Calculated properties

crystal; space group; observed; theory; electron effective mass m* [m_0]
zinc-blende CuCl; F-43m; electron mass 0.5 m_e (quoted handbook value); DFT (r2SCAN); 0.29